zinc-blende BeTe by PET-OMAD-S (machine-learned potential) -> bulk modulus 58 GPa [measured: bulk modulus 66.8 GPa (zinc blende (B3), powder, 300 K)]
SmAsO4 (I41/a) by r2SCAN (remark: 4f levels left out) -> calculated band gap 4.84 eV
SrRuSi3 (strontium ruthenium silicide) (I4mm) by PBE -> magnetic moment 0.00 μB/atom
InScZnO4 (indium scandium zinc oxide) (R3m), (11-20)-oriented surface, 6.8 Å thin film by PBE -> surface ionization energy 5.21 eV
LaZn intermetallic (Pm-3m), -1.5% biaxial strain in (110), no Poisson relaxation by PET-OMat-S (machine-learned potential) -> lowest optical phonon at the zone centre (negative if imaginary) 115.5 cm⁻¹
ordered In0.2Al0.8Sb (P1), V(Al) (q = 0) center (site 3 of 4), simulation box of 30 atoms by HSE06 (remark: doubtful: differences from other cells or methods may come from unequal k-meshes, smearings or other settings) -> net spin moment of the cell 0.001 μB, largest spin moment on one atom 0.000 μB
TlLa5S8 (thallium lanthanum sulfide) (I-4) by r2SCAN -> formation energy -2.29 eV/atom
Pr2Fe3B12 (praseodymium iron boride) (Pmm2) by PBE (remark: 4f moments left out) -> magnetic moment 0.00 μB/atom